Computed values

According to HSE06, trigonal CsH6InRu (P312) has a calculated Eg (direct) of 3.35 eV, a calculated band gap with SOC of 3.20 eV and a calculated lowest direct bandgap including spin-orbit interaction of 3.22 eV. According to r²SCAN+U shifted to the HSE06 gap, Mn3FeCr2(PO4)6 (P1) has a photon energy at which the direct absorption coefficient reaches 1 μm⁻¹ of 2.82 eV, a calculated absorption edge offset above Eg of 0.07 eV, a photon energy at which the direct absorption coefficient reaches 10 μm⁻¹ of 3.21 eV, a 589 nm absorption coefficient due to k-conserving transitions of 0.00 per μm and an ideal solar conversion efficiency of a 0.5 micron thick PV cell without phonon-assisted absorption of 6.2 %. At the r2SCAN level, orthorhombic AgSSc3 (Pnma) shows a reflectivity (450 nm) of 36 %, a reflectivity (550 nm) of 41 %, a reflectivity (633 nm) of 48 % and a reflectivity (650 nm) of 51 %. According to HSE06, V3W (Fm-3m) has a lowest Γ-point phonon frequency excluding acoustic modes (imaginary reported as negative) of 200.4 cm⁻¹. According to LDA, a neutral Ir vacancy (site 2 of 5) in CrIr5 (Amm2) (36-atom cell) has an average DOS within approximately ±0.4 eV of the Fermi level of 0.947 states/eV per atom. According to r²SCAN shifted to the HSE06 gap, TaAsO4 (Pnna) has a long-wavelength index of refraction of 2.15, an electronic contribution to the dielectric constant of 4.62, an optical constant n at 589 nm of 2.21, a zero-frequency electronic birefringence Δn(0) of 0.175, an optical birefringence at 589 nm of 0.192 and a V-number of 25. According to r²SCAN+rVV10, tetragonal Br5Cs2FRe (I4mm) has an AFM ordering temperature (TN) of 10 K, a MFA critical temperature Tc of 25 K, a Curie–Weiss temperature of -43 K, a magnon bandwidth of 5.8 meV and a maximum magnon velocity of 4.6 km s⁻¹. According to r2SCAN, La2Ir4PtGe3 (P-4m2) has a DOS at the Fermi level (SOC included) of 0.54 per eV per atom. At the r²SCAN+rVV10 level, TaNTe (R-3m) shows a monolayer WF of 4.76 eV, a monolayer thickness between outermost atomic centers of 6.70 Å, a lattice strain on going from bulk to free-standing monolayer of 0.0 %, a bulk interlayer spacing of 10.40 Å and a min. interlayer contact length of 4.22 Å. At the r2SCAN level, monoclinic Ba2Cu5Si4 (C2/m) shows an interband ε2 at 3 eV of 10 and an interband ε2 at 5 eV of 7.4. At the r²SCAN+rVV10 level, orthorhombic Cl7Np2Rb (Cmmm) shows an E_above_hull of 92 meV atom⁻¹, an E_coh of 4.40 eV atom⁻¹, a ρ_calc of 4.11 g/cc and a DFT+SOC formation energy of -2.328 eV atom⁻¹. According to r2SCAN, monoclinic Cu2PdSc8 (C2/m) has an average volume per atom of 20.6 Å³ per atom. At the HSE06 level, LaLiBi2 (P4/nmm) shows a lowest Γ-point phonon frequency excluding acoustic modes (imaginary reported as negative) of 44.66 cm⁻¹. According to r2SCAN, orthorhombic AuSiYb (Imm2) has a principal EFG component Vzz at the Si site of 2.36 ×10²¹ V/m² and a quadrupole asymmetry parameter for silicon of 0.01. At the PBEsol level, orthorhombic Ir2LaYZn (Pmmn) (under 4.5 GPa) shows an average DOS within approximately ±0.4 eV of the Fermi level of 0.573 states/eV per atom. According to BLYP, ScAlO3 (Pmn21) has an E_f of -3.30 eV atom⁻¹. According to r²SCAN+U, trigonal CrO6VW (P-31c) has a Curie temperature TC of 53 K, a MFA critical temperature Tc of 74 K, a Curie–Weiss temperature of 64 K, a magnon bandwidth of 34 meV, a stiffness constant D in the magnon dispersion E = Dq² of 33 meV Å² and an exchange stiffness of 0.70 pJ/m. At the r2SCAN level, hexagonal BIr4Sc (P6/mmm) shows a Sc 3d PDOS at EF (states/eV/Sc atom) of 0.38, an Ir 5d PDOS at EF (states/eV/Ir atom) of 0.82 and a B 2p PDOS at EF (states/eV/B atom) of 0.23. According to r²SCAN+DMFT at 600 K, quadruple perovskite Cu3O12Sn4Sr has a percentage of magnetic-ion-derived states at the poorer edge of the DMFT gap Eg, reported as 0 if Eg is zero or set by a wide band of 0.00 %. According to r2SCAN, t-hafnia (100) (7.1 Å thick) (remark: doubtful: the cells may differ in a second way, such as a distortion that only some of them made, so their differences needn't come from the stated change) has a calculated lowest direct band-gap energy E_dir of 4.402 eV. Experimentally, bulk HfO2 (monoclinic, P21/c) has a smallest direct gap of 5.61 eV (powder, 300 K, diffuse reflectance). At the r²SCAN+rVV10 level, tetragonal AgAlCd2Se4 (001) (I-42m) (a half-occupied layer of Cd termination above 2 Se) shows a perpendicular relaxation of the outermost cadmium atoms away from the slab's central plane of -1.42 Å. At the PBEsol level, cubic RaO (radium oxide) (F-43m) shows an average volume per atom of 27.7 Å³ per atom. At the r2SCAN level, HfSi/GaAs(110) shows a specific interface energy γi of 1.19 J/m^2. At the r2SCAN level, lanthanum substitution for titanium at the TiSi(101)/Si(001) interface (1.69×10¹⁴ cm⁻²) (remark: another sort of site lies lower; an idealized interface; this method failed its lab check) shows an energy of the Si-site substitutional defect in the first atomic layer on the TiSi side, relative to the primary interface site of -0.51 eV, an energy of the Ti-site substitutional defect in the first atomic layer on the TiSi side, relative to the primary interface site of 0.00 eV and an E(Ti site, bulk TiSi) − E(main interface site) of 1.38 eV.